Crystal	Space group	System	lab value	Theory	Remark	Result
Mn$_3$Hf$_2$Ge	R$\bar{3}$m	-	-	DFT (r2SCAN)	-	sizes of spin moments (with spin-orbit coupling, Hf) 0.32 μB; net spin moment (with spin-orbit coupling) 1.68 μB per formula unit
Y2Mg6Zr	P6/mmm	-	-	DFT (r2SCAN)	-	field gradient Vzz (Zr) -10.9 ×10²¹ V/m²; field gradient's asymmetry (Zr) 0.00; quadrupole coupling size (Zr) 46.5 MHz; highest NQR line (Zr) 14.0 MHz
CdZnTeSe	R3m	-	-	r²SCAN+rVV10	-	rms displacement at 298 K (Cd, c) 0.137 Å; rms displacement at 298 K (Cd, perpendicular to c) 0.143 Å; rms displacement at 298 K (Zn, c) 0.131 Å; rms displacement at 298 K (Zn, perpendicular to c) 0.129 Å; rms displacement at 298 K (Te, c) 0.115 Å; rms displacement at 298 K (Te, perpendicular to c) 0.111 Å
Ba3CeSn2O9	P-3m1	-	-	DFT (r2SCAN)	-	nearest neighbours (Sn–O) 2.05 Å; nearest neighbours (Ce–O) 2.21 Å; nearest neighbours (Ba–O) 2.95 Å
InGaRu$_4$Sc$_2$	P4/mmm	-	-	PET-MAD-S 1.6 (machine-learned potential)	-	elastic constant C44 68.95 GPa; Poisson's ratio (Hill average) 0.323; longitudinal speed of sound in a polycrystal 5.240 km/s; transverse speed of sound in a polycrystal 2.678 km/s; elastic Debye temperature 357.7 K
ZnHg$_2$Sb$_2$	P3m1	biaxial ε$_∥$ = +0.5%, (0001) plane	-	TM	-	density of states within about 0.2 eV of the Fermi level 0.368 states/eV per atom; energy relative to the unstrained cell 0.227 meV/atom; mean in-plane stress, positive in tension 0.426 GPa
cubic BiNa$_3$	-	-	-	HSE06 with spin–orbit coupling	-	undoped Seebeck coefficient with scattering by density of states (300 K) -70 μV/K; undoped Seebeck coefficient with scattering by density of states (600 K) -59 μV/K; undoped Seebeck coefficient with scattering by density of states (900 K) -45 μV/K
Rb2Y2PaS6	C2/m	-	-	r²SCAN+rVV10	-	site moments (Pa) 0.90 μB
Sn$_2$Tl$_2$RbCl$_7$	Imm2	-	-	r²SCAN+rVV10	-	energy above hull 73 meV/atom; cohesive energy 3.16 eV/atom; density 4.07 g/cm³; formation energy with spin-orbit coupling -1.318 eV/atom
CsRbK2Au2P2	Pm	-	-	PBEsol+D3(BJ)	-	computed band gap 0.79 eV
TiN(001)/Si(001) interface with Pt substituted for Ti	-	1.35 x 10^14 cm^-2	-	DFT (r2SCAN)	an idealized interface; this method failed its lab check	electron barrier 0.68 eV; hole barrier 0.10 eV
YIn(AsO4)2	I-4m2	-	-	DFT (r2SCAN)	-	elastic constant (C11) 238 GPa; elastic constant (C12) 44.7 GPa; elastic constant (C13) 106 GPa; elastic constant (C33) 343 GPa; elastic constant (C44) 66.5 GPa; elastic constant (C66) 21.8 GPa
W$_3$NbSSe$_7$	Cm	-	-	r²SCAN+D3(BJ)	-	mean distance from the Nb site to its 6 nearest neighbours 2.568 Å
MgMnV4O12	C2	-	-	r²SCAN+U shifted to the HSE06 gap	-	refractive index at 589 nm (at 5° from c) 2.10; refractive index at 589 nm (along b) 2.27; refractive index at 589 nm (nearly perpendicular to the bc plane) 2.27
AlMg$_2$CuSe$_4$	I$\bar{4}$2m	selenium vacancy	-	r²SCAN with HSE06 band edges	-	zero phonon line (electron capture at charge +2) 1.53 eV; relaxation energy (electron capture at charge +2) 1.17 eV; mean phonon energy (electron capture at charge +2) 14 meV; lower bound on the Huang Rhys factor (electron capture at charge +2) 81.6; classical barrier to nonradiative capture (electron capture at charge +2) 0.03 eV
ZnSe	-	Be migration by the interstitial mechanism, zinc-blende, charge +2	-	DFT (r2SCAN)	this method missed its lab check	migration barrier (in all three dimensions) 1.04 eV
GaYTe$_3$	Ama2	-	-	r²SCAN with spin–orbit coupling	The undoped crystal's own electrons and holes change the coefficient by 10 μV/K or more up to 10¹⁸ per cm³ at 600 K and up to 10¹⁹ at 900 K, and the second set's often at heavier doping and lower temperature too. Those values hang on the gap, and on giving electrons and holes the same relaxation time. r2SCAN usually makes a gap too narrow. HSE06 gives these bands a gap of 0.84 eV	undoped Seebeck coefficient with scattering by density of states (300 K) -329 μV/K; undoped Seebeck coefficient with scattering by density of states (600 K) -237 μV/K; undoped Seebeck coefficient with scattering by density of states (900 K) -168 μV/K
glassy (TiO$_2$)$_{0.367}$(PbO)$_{0.311}$(Nb$_2$O$_5$)$_{0.111}$(SiO$_2$)$_{0.211}$	-	-	-	r²SCAN+rVV10	a learned potential made the glass; the cells have voids	harmonic heat capacity (100 K) 0.183 J/(g K); harmonic heat capacity (150 K) 0.262 J/(g K); harmonic heat capacity (200 K) 0.323 J/(g K); harmonic heat capacity (250 K) 0.370 J/(g K); harmonic heat capacity (300 K) 0.406 J/(g K); harmonic heat capacity (400 K) 0.454 J/(g K)
CoW	P6$_3$/mmc	-	-	r²SCAN with spin–orbit coupling	-	orbital moments (spins along c, Co) 0.040 μB; orbital moments (spins along a, Co) 0.055 μB
Sn$_4$Zn$_3$MgBa$_2$	P$\bar{4}$m2	Mössbauer hyperfine parameters of 119Sn	-	DFT (r2SCAN)	-	mean isomer shift against CaSnO3 or SnO2 2.05 mm/s
Hf$_3$ScN$_4$	Pm$\bar{3}$m	-	-	DFT (r2SCAN)	-	formation energy -2.03 eV per atom
ZnCuP	C2	-	-	DFT (r2SCAN)	-	interband onset 1.19 eV; sunlight absorbed by an opaque piece 56 %; daylight through a 10 nm film 24 %; width of hyperbolic range 0.00 eV; mean interband ε2 from 800 to 2500 nm 1.1
C$_{20}$H$_{14}$CuO$_{10}$	P$\bar{1}$	-	volume 9.48 Å³/atom (293 K, diffraction)	r²SCAN+rVV10	-	volume 9.1 Å³ per atom
Al$_6$Ga$_3$Co$_2$Ba	P6/mmm	-	-	DFT (r2SCAN)	-	shear modulus 65.2 GPa; Young's modulus 157 GPa; Poisson ratio 0.21; density 4.90 g/cm³; hydrostatic bulk modulus 89.9 GPa; universal anisotropy index 0.05